Heat capacity at 300 K, by material and method

### antifluorite Mg2Ge
| source | value | notes |
|---|---|---|
| DFT-r2SCAN | 70.2 J/(K mol Mg2Ge) | calculated |
| DFT-PBEsol | 70.65 J/(K mol Mg2Ge) | calculated |
| DFT-PBE | 71.04 J/(K mol Mg2Ge) | calculated |
| DFT (LDA) | 70.38 J/(K mol Mg2Ge) | calculated |
| PET-OMAD-S (machine-learned potential) | 71.79 J/(K mol Mg2Ge) | calculated |
| experiment | 69.62 J/(mol K) | heat capacity, 300 K |

### monoclinic Ag2CO3
| source | value | notes |
|---|---|---|
| DFT-r2SCAN | 109.2 J/(K mol Ag2CO3) | calculated |
| DFT-PBEsol | 109.9 J/(K mol Ag2CO3) | calculated |
| PET-OMAD-S (machine-learned potential) | 109.8 J/(K mol Ag2CO3) | calculated |
| experiment | 112.3 J/(mol K) | heat capacity, 298.15 K, evaluated compilation |
| experiment | 112.26 J/(mol K) | heat capacity, 298 K |
| experiment | 26.8 cal/(mol K) | heat capacity, 298 K |

### Lu2O3 (Ia-3)
| source | value | notes |
|---|---|---|
| DFT-r2SCAN | 102 J/(K mol Lu2O3) | calculated |
| experiment | 101.8 J/(mol K) | heat capacity, 298.15 K |
| experiment | 101.76 J/(mol K) | heat capacity, 298.15 K |
| experiment | 102.1 J/(mol K) | heat capacity, Mn2O3 type, 293 K |

### cotunnite-type PbBr2 (Pnma)
| source | value | notes |
|---|---|---|
| PET-OMAD-S (machine-learned potential) | 76.68 J/(K mol PbBr2) | calculated |
| DFT-r2SCAN | 76.56 J/(K mol PbBr2) | calculated |
| DFT-PBEsol | 76.14 J/(K mol PbBr2) | calculated |
| experiment | 80.12 J/(mol K) | heat capacity, 298 K |
| experiment | 80.1 J/(mol K) | heat capacity, 298 K |
| experiment | 80.53 J/(mol K) | heat capacity, 298 K |
| experiment | 79.5 J/(mol K) | heat capacity, 297 K |